Computed values

Formula  Symmetry  Case  expt.  Theory  Remark  Result
α-PtO2  P-3m1  -  -  r2SCAN+rVV10  -  largest phonon frequency in the Brillouin zone 652 cm-1; highest zone-center longitudinal optical phonon frequency 652 cm-1; phonon band centre 430 cm-1; θD (from mean phonon frequency) 824 K; maximum phonon gap width Δω_max 154 cm-1; ZPVE 79.9 meV per atom
Bi2 Cu2 La1 O4 S2  I4/mmm  -  -  r2SCAN+rVV10  -  ε2^inter(0.5 eV) 2.0; ε2^inter(0.75 eV) 0.09; ε2^inter(1 eV) 0.14; ε2^inter(1.25 eV) 0.20; ε2^inter(1.5 eV) 0.44; ε2^inter(2 eV) 2.7
Cs2 H4 O6 Te1  C2/c  -  -  r2SCAN+rVV10  -  electron effective mass at 7° from the normal to the ab plane 0.45 m0; conduction-band effective mass at 7° from the a axis 0.59 m0; electron effective mass along b 0.63 m0
moncheite (PtTe₂)  -  -  -  r²SCAN  relaxed again to a c axis 7% longer than its try's  intrinsic resistivity at 300 K 33.2 μΩ-cm
ordered Ta₂.₅Nb₀.₅Mo₂  P4/mmm  -  -  r²SCAN  -  density of states at the Fermi energy including spin-orbit interaction 0.84 per eV per atom
As4 Hf1 Ni2 Pd2 Ti2  Pm  -  -  r²SCAN  -  volume per atom 16.1 Å^3/atom
C₈H₁₁NO₃S₂  P1̄  -  -  r2SCAN+rVV10  -  B0 11 GPa
S1 Sb4 Se3 Te4  P1  ε = -3% along [010], all other strain components zero  -  HSE12s  -  calculated electronic band gap 0.00 eV
Br6 Cs2 Th1  P3̄m1  -  -  HSE  -  calculated minimum direct energy gap 5.25 eV; calculated band gap with SOC 5.16 eV; calculated minimum direct band gap with spin-orbit coupling 5.16 eV
Hg2Mg2S3Se  Pmm2  -  -  r²SCAN  -  lowest q = 0 optical phonon frequency ν_opt (minus sign if imaginary) 24.17 cm-1
Hf2 Lu2 O7  C2/m  -  -  r²SCAN  -  electronic contribution to the dielectric constant 3.49; ionic contribution to the dielectric constant 6.21; RI 1.87; birefringence δ 0.058; below-bandgap Fresnel reflectance 0.092; αe 18.6 Å³ per formula unit
alpha-Al₄SiC₄  -  -  volume = 11.20 Å³/atom (298 K, diffraction)  HSE  -  volume per atom 11.2 Å^3/atom
Br1 Cl5 Fr2 Mn2  Amm2  +2.4% uniaxial deformation along [100]  -  r²SCAN  not the ground state; without LO-TO splitting  highest phonon wavenumber at q = 0 (without LO–TO splitting) 263 cm-1
Mn2TiTe4  C2/m  -  -  HSE  -  calculated electronic band gap 0.00 eV
Al1 Co6 Ga5  Cmmm  (010) slab, thickness t = 18.1 Å  -  r²SCAN  -  near-Fermi-level density of states (DOS, window half-width ≈ 0.2 eV) 0.508 states/eV per atom
Nb0.75W0.25S2  R3m  random alloy  -  r2SCAN+rVV10  The cell didn't keep the structure that is given, since the atoms of one kind of site moved 0.49 Å together, its atoms lie 0.40 Å (rms) from their sites and it was strained by 18%, so its values are those of a distorted form  volume per atom 19.2 Å^3/atom
Cd1 Ga1 S1 Sb1  Pmn2₁  -  -  r2SCAN+rVV10  -  shear modulus of elasticity 25 GPa; Young's modulus E 65 GPa
ZnInRhO4  Imma  -  -  r²SCAN  -  mean energy of the longitudinal polar phonons 55 meV
Nd2HgO4  C2/m  -  -  r²SCAN  4f levels left out  ∂Eg/∂p 4.9 meV/GPa; calculated band gap volume deformation potential -0.50 eV; calculated rate of change of the minimum vertical gap with the natural logarithm of volume -0.74 eV; inverse volume compressibility 103 GPa
Ba2 Ga10 Pd1  I4/mmm  -  -  r²SCAN  -  volume-specific absorption cross-section σ_abs/V of a small sphere in H₂O (400–700 nm) 13 μm²/μm³; volume-specific absorption cross-section σ_abs/V of a small sphere in H₂O (700–1350 nm) 5.2 μm²/μm³
C₁₂H₁₂CuN₂O₆S  C2/c  -  -  r2SCAN+rVV10  -  volume per atom 9.6 Å^3/atom
Cr1 Mo2 V5  Pbam  -  -  r²SCAN  -  Fermi-level DOS projected onto V 3d orbitals (per eV per V atom) 0.71; Fermi-level DOS projected onto Mo 4d orbitals (per eV per Mo atom) 0.37; Fermi-level DOS projected onto Cr 3d orbitals (per eV per Cr atom) 0.61
Bi1 In1  P4/nmm  -  -  r2SCAN+rVV10  doubtful: the k-mesh, or the interpolation on it, may be too coarse  near-Fermi-level density of states (DOS, window half-width ≈ 0.2 eV) 0.232 states/eV per atom; average vF 6.160 10⁵ m/s
C1 Ga1 Hf1 Mn1  P6̄m2  moments aligned ferromagnetically  -  MVS  -  near-Fermi-level density of states (DOS, window half-width ≈ 0.2 eV) 0.458 states/eV per atom; spin polarisation near the Fermi level -1.94 %; maximum local spin moment 2.531 μB
Br5 Ca6 Cl7  Amm2  -  -  r2SCAN+rVV10  -  calculated electronic band gap 5.36 eV
Ga1 Pt1 Y2  P4/mmm  -  -  r²SCAN  -  reflectance (λ = 450 nm) 45 %; reflectance (λ = 550 nm) 47 %; reflectance (λ = 633 nm) 52 %; reflectance (λ = 650 nm) 52 %
Ag2BiSbSe4  Imma  Bi vacancy  -  r2SCAN with HSE06 band edges  -  (1−/0) thermodynamic transition level above the valence band edge 0.00 eV; (1−/0) thermodynamic transition level below the conduction band edge 0.66 eV; (2−/1−) thermodynamic transition level above the valence band edge 0.00 eV; (2−/1−) thermodynamic transition level below the conduction band edge 0.66 eV; (3−/2−) thermodynamic transition level above the valence band edge 0.01 eV; (3−/2−) thermodynamic transition level below the conduction band edge 0.65 eV
Al1 Ca6 Sb2  P6̄2m  -  -  r2SCAN+rVV10  -  modulus of the antimony nuclear quadrupole coupling e²Qq/h 68.4 MHz; highest pure quadrupole resonance frequency of antimony 20.5 MHz
Hf3 Pd2 Si3  Cmcm  -  -  r²SCAN  -  volume-specific absorption cross-section σ_abs/V of a small sphere in H₂O (400–700 nm) 13 μm²/μm³; volume-specific absorption cross-section σ_abs/V of a small sphere in H₂O (700–1350 nm) 4.6 μm²/μm³
Ni1 Pd2 Pt6  C2/m  -  -  r²SCAN  -  ΔHf -0.06 eV/atom
Sc2ZnAl  Fm-3m  (331) surface  -  r2SCAN+rVV10  -  electron work function 3.74 eV
Ni1 Sc1 Ti1  Pnma  -  -  HSE  without LO-TO splitting  highest phonon wavenumber at q = 0 (without LO–TO splitting) 291 cm-1